## AlB2-type ZrB<sub>2</sub> (P6/mmm, no. 191)
PBEsol results
entropy at 298.15 K: 35.16 J/(mol K)
experiment: standard entropy 35.9 J/(mol K) (298 K)

## GaAlP<sub>2</sub> (P3m1, no. 156)
PBEsol results
entropy at 298.15 K: 96.08 J/(mol K)

## GaAlPSb (P3m1, no. 156)
PET-OMAD-S (machine-learned potential) results
entropy at 298.15 K: 123.20 J/(mol K)

## 3R-AgInO<sub>2</sub>
PBEsol results
entropy at 298.15 K: 106.12 J/(mol K)

## CdCN2 (R-3m)
PET-OMAD-S (machine-learned potential) results
entropy at 298.15 K: 87.44 J/(mol K)

## alpha-alane (AlH<sub>3</sub>), at 6 GPa
LDA results
entropy at 298.15 K: 28.668 J/(mol K)
experiment: AlH3 (R-3c) at ambient pressure: standard entropy 30 J/(mol K) (298.15 K, evaluated compilation)

## CaMg<sub>2</sub>Sb<sub>2</sub> (P-3m1, no. 164)
PBEsol results
entropy at 298.15 K: 179.40 J/(mol K)

## CuInS<sub>2</sub> (R-3m, no. 166)
PBEsol results
entropy at 298.15 K: 137.04 J/(mol K)

## hexagonal CrSi<sub>2</sub>
PET-OMAD-S (machine-learned potential) results
entropy at 298.15 K: 53.79 J/(mol K)
experiment: standard entropy 13.96 cal/(mol K) (298 K)

## TaNbC<sub>2</sub> (R-3m, no. 166)
PET-OMAD-S (machine-learned potential) results
entropy at 298.15 K: 87.88 J/(mol K)

## BaMg<sub>2</sub>P<sub>2</sub> (P-3m1, no. 164)
PET-OMAD-S (machine-learned potential) results
entropy at 298.15 K: 148.10 J/(mol K)

## CdPt (P-6m2, no. 187)
PBEsol results
entropy at 298.15 K: 86.36 J/(mol K)

## LiBaSb (P6<sub>3</sub>/mmc, no. 194)
PBEsol results
entropy at 298.15 K: 120.51 J/(mol K)

## CaCd2As2 (P-3m1)
PET-OMAD-S (machine-learned potential) results
entropy at 298.15 K: 201.40 J/(mol K)

## TlYS2 (R-3m)
PBEsol results
entropy at 298.15 K: 155.04 J/(mol K)

## hexagonal-diamond Ge, at 1.5 GPa
PET-OMAD-S (machine-learned potential) results
entropy at 298.15 K: 32.68 J/(mol K)
experiment: Ge (cubic, Fd-3m) at ambient pressure: standard entropy 31.09 J/(mol K) (298.15 K)

## Cd<sub>3</sub>SnSe<sub>4</sub> (P4/mmm, no. 123)
PBEsol results
entropy at 298.15 K: 362.56 J/(mol K)

## γ-MoC (P-6m2)
PBEsol results
entropy at 298.15 K: 26.28 J/(mol K)
experiment: MoC (phase not stated): standard entropy 34.309 J/(mol K) (298 K)

## RbO<sub>3</sub>I (R3m, no. 160)
PBEsol results
entropy at 298.15 K: 158.65 J/(mol K)

## CdMgSe2 (P3m1)
PET-OMAD-S (machine-learned potential) results
entropy at 298.15 K: 156.96 J/(mol K)

## ZrWC2 (P-6m2)
PET-OMAD-S (machine-learned potential) results
entropy at 298.15 K: 70.84 J/(mol K)

## GeSi<sub>2</sub> (P3m1, no. 156)
PET-OMAD-S (machine-learned potential) results
entropy at 298.15 K: 72.48 J/(mol K)

## GaBSb<sub>2</sub> (P-4m2, no. 115)
PBEsol results
entropy at 298.15 K: 121.00 J/(mol K)

## BaGaSiH (P3m1, no. 156)
PBEsol results
entropy at 298.15 K: 107.60 J/(mol K)

## rhombohedral Al4C3 (R-3m)
PET-OMAD-S (machine-learned potential) results
entropy at 298.15 K: 91.70 J/(mol K)
experiment: standard entropy 88.97 J/(mol K) (powder, 298.15 K, third-law integration of adiabatic calorimetry from 18 K)

## RuCu (P-6m2)
PBEsol results
entropy at 298.15 K: 67.50 J/(mol K)

## hcp Re
PBEsol results
entropy at 298.15 K: 36.54 J/(mol K)
experiment: standard entropy 36.48 J/(mol K) (298 K)

## Cd<sub>3</sub>SnTe<sub>4</sub> (P4/mmm, no. 123)
PBEsol results
entropy at 298.15 K: 401.60 J/(mol K)

## delafossite CuInO<sub>2</sub>
PBEsol results
entropy at 298.15 K: 96.92 J/(mol K)

## AgAl (I4<sub>1</sub>/amd, no. 141)
PET-OMAD-S (machine-learned potential) results
entropy at 298.15 K: 72.56 J/(mol K)

## hexagonal ZnS
PBEsol results
entropy at 298.15 K: 58.94 J/(mol K)
experiment: ZnS (phase not stated): standard entropy 57.7 J/(mol K) (298 K)

## BAlP<sub>2</sub> (P-4m2, no. 115)
PET-OMAD-S (machine-learned potential) results
entropy at 298.15 K: 66.72 J/(mol K)